Ga7Al5 (C2/m) was studied in r²SCAN, where its volume per atom equals 16.9 A^3/atom.

EuGaTeO6 (P312) was studied in r²SCAN, where its Eu 5d electron count per atom (filled states) equals 1.0, its occupied Eu 5d band center relative to the valence band maximum equals -2.87 eV, its Eu 4f electron count per atom (filled states) equals 6.2, its occupied Eu 4f band center relative to the valence band maximum equals -0.93 eV, its Ga 4s electron count per atom (filled states) equals 0.5 and its occupied Ga 4s band center relative to the valence band maximum equals -5.61 eV.

KPHSe3 (C2/m) was studied in r²SCAN+rVV10 shifted to the HSE06 gap, where its calculated absorption onset relative to the band gap equals 0.59 eV, its energy at which direct absorption first reaches 10 per micrometre equals 3.15 eV, its α_dir(589 nm) equals 0.080 per μm and its η_max of an ideal 0.5 μm thick solar cell (direct transitions only) equals 11.1 %.

Within r²SCAN, La5Co2In (Immm) is found to have an average Bader volume per La atom of 27.3 Å³, an average Bader volume per Co atom of 24.4 Å³ and an average Bader volume per In atom of 40.8 Å³.

Within r²SCAN, TiRhP (Pnma) is found to have a ρλ along the worst axis of 110 ×10⁻¹⁶ Ω m².

Within r²SCAN+rVV10, Cs8Au8RuI15Br8 (P1) is found to have a volume per atom of 38.2 A^3/atom.

Within r²SCAN+rVV10, TaBS (P-3m1) is found to have a plasma frequency of 2.98 eV, a vF,rms of 5.44 ×10⁵ m/s, a ρ·λ of 35.9 ×10⁻¹⁶ Ω m², a smallest principal plasma frequency of 0.62 eV, a largest intraband plasma frequency of 3.63 eV and a best-axis ρλ of 24.2 ×10⁻¹⁶ Ω m².

YHfSbO6 (P-31c) was studied in r²SCAN, where its electron effective mass in the ab plane equals 0.50 m₀ and its electron effective mass along the c axis equals 1.1 m₀.

Within MACE-MPA-0 (machine-learned potential), HfNb5C3N3 (P3m1) is found to have a volume per atom of 11.3 A^3/atom.

ordered Cs0.5K0.5HCl2 (I422) was studied in r²SCANh, where its volume per atom equals 27.3 A^3/atom.

Th2ZrB6C3 (P6/mmm) was studied in r²SCAN, where its electric field gradient Vzz at Th equals -11.3 ×10²¹ V/m², its η of the EFG at Th equals 0.00, its absolute value of eQV_zz/h at the thorium nucleus equals 852 MHz, its position of the highest-frequency peak in the thorium NQR spectrum equals 255 MHz, its electric field gradient Vzz at Zr equals 0.65 ×10²¹ V/m² and its η of the EFG at Zr equals 0.00.

L12-ordered Pt3Ni was studied in EAM (force field), where its softest optical mode frequency at q = 0 (negative if unstable) equals 105.8 cm-1.

YCmS3 (Cmcm) was studied in r²SCAN, where its energy above the convex hull equals 13 meV per atom, its cohesion energy equals 5.68 eV atom⁻¹, its crystal density equals 6.11 g/cm3, its total magnetization equals 0.00 μB per formula unit and its DFT+SOC formation energy equals -2.312 eV atom⁻¹.

Within EAM (force field), Ti7CoCu8 (Pmm2) (ε = +3% along [001], all other strain components zero) is found to have a total energy per atom referenced to zero strain of 4.678 meV per atom and a σ (uniaxial, tension positive) of 3.264 GPa.

Within r²SCAN+rVV10, YZrAsS5 (P-1) is found to have a crystal density of 4.23 g/cm3, an E_hull (compound itself excluded from the hull) of 60 meV per atom and a cohesion energy of 5.05 eV atom⁻¹.

The (100) face of ordered Ga0.8Al0.2As (Imm2) (6.0 Å thick film) was studied in HSE06@PBE, where its E_vac − E_VBM equals 5.48 eV.

Dy2Co(SO4)2(TeO3)2 (P-1) was studied in r²SCAN+U, where its C11 equals 108 GPa, its C12 equals 24.0 GPa, its C13 equals 40.0 GPa, its C22 equals 108 GPa, its C23 equals 38.0 GPa and its C33 equals 81.4 GPa.

Within r²SCAN+rVV10, C16H18ClN3O2 (P-1) is found to have a nearest-neighbour bond length d(H–O) of 0.97 Å, a nearest-neighbour bond length d(H–N) of 1.03 Å, a nearest-neighbour bond length d(C–H) of 1.08 Å, a shortest N–N distance of 1.33 Å, a nearest-neighbour bond length d(C–N) of 1.34 Å and a shortest C–C distance of 1.37 Å.

Magnesium incorporated on the yttrium sublattice in YSc3O6 (Ia-3) (at the defect's most favorable μ limit) was studied in r²SCAN with HSE06 band edges, where its midgap formation energy equals -0.18 eV.

Within r²SCAN+rVV10, Zr0.66Al0.34O1.83 glass (remark: a learned potential made the glass; this method failed its lab check; its conductivities tend to be low) is found to have a kAF (T = 600 K) of 1.31 W/mK.

Within PET-OMAD-S (machine-learned potential), zinc-blende cadmium sulfide (F-43m) (uniaxial [110] strain of +2%) is found to have a volume per atom of 24.9 A^3/atom. When unstrained CdS (F-43m) is measured, the volume is 24.81 Å³/atom (diffraction).

Rb3KZn2F9 (P-3m1) was studied in r²SCAN, where its avg. Bader charge (Rb) equals 0.91 e, its avg. Bader charge (K) equals 0.88 e, its avg. Bader charge (Zn) equals 1.62 e and its avg. Bader charge (F) equals -0.76 e.

Within r²SCAN, half-Heusler titanium cobalt antimonide (remark: without LO-TO splitting) is found to have a highest-frequency Γ mode without LO–TO splitting of 261 cm-1. Experiment gives it a highest zone-centre phonon of 264 cm⁻¹ (half-Heusler, 300 K, Raman spectroscopy).

Pb2TiO3 (Cm) was studied in r²SCAN+U+rVV10, where its formation energy from the elements equals -2.10 eV atom⁻¹.

CsMg2In2Cl7 (R32) was studied in r²SCAN+rVV10, where its energy offset between the first and second valence bands equals 0.58 eV.

Ca4Mg2Zn3 (C2/m) was studied in r²SCAN, where its real part of the dielectric function at 633 nm equals -11 and its ε2 at 633 nm equals 7.2.

Within r²SCAN, NiCu3 (P4/mmm) is found to have a C11 of 278 GPa, a C12 of 100 GPa, a C13 of 162 GPa, a C33 of 215 GPa, a C44 of 104 GPa and a C66 of 36.4 GPa.

rhombohedral PrOF was studied in r²SCAN, where its electron band mass equals 1.20 m₀.

SrGeSe3 (C2/m) was studied in r²SCAN+rVV10, where its energy above the convex hull equals 63 meV per atom, its cohesion energy equals 3.91 eV atom⁻¹ and its crystal density equals 4.79 g/cm3.

Electrons in NiSi64 (P-43m) was studied in r²SCAN+SOC (remark: The undoped crystal's own electrons and holes change the coefficient by 10 μV/K or more up to 10¹⁸ per cm³ at 600 K and up to 10¹⁹ at 900 K, and the second set's often at heavier doping and lower temperature too. Those values hang on the gap, and on giving electrons and holes the same relaxation time. HSE06 gives these bands a gap of 0.98 eV), where its S (600 K, doping 1e+18 cm⁻³) equals -403 μV/K, its S (600 K, doping 1e+19 cm⁻³) equals -328 μV/K, its S (600 K, doping 1e+20 cm⁻³) equals -168 μV/K and its S (600 K, doping 1e+21 cm⁻³) equals -70 μV/K.

The (01-1) face of BaAg2VSe3S (P1) (terminated by Ba over Se) was studied in r²SCAN+rVV10, where its work function φ equals 2.27 eV.

Within r²SCAN, YNiGa5 (P4/mmm) is found to have a reflectance at 450 nm of 62 %, a reflectance at 550 nm of 61 %, a reflectance at 633 nm of 58 % and a reflectance at 650 nm of 58 %.